Calculated properties

Q: What does B3LYP give for AlB2-type chromium diboride?
A: The Debye temperature is 1003 K.
When CrB2 (P6/mmm) is measured, the Debye temperature is 570 K (calorimetric, low temperature, acoustic modes only convention, low-temperature heat capacity).

Task: estimate the HSE06+D3 result for CaFe$_4$Sb$_{12}$ skutterudite (remark: perhaps far from converged in the k-mesh).
Answer: Debye temperature 326 K

Task: estimate the r2SCANh result for RbBi2 [Fd-3m].
Answer: Debye temperature 109 K
When it is measured, the Debye temperature is 127 K (single crystal, calorimetric, low-temperature specific heat).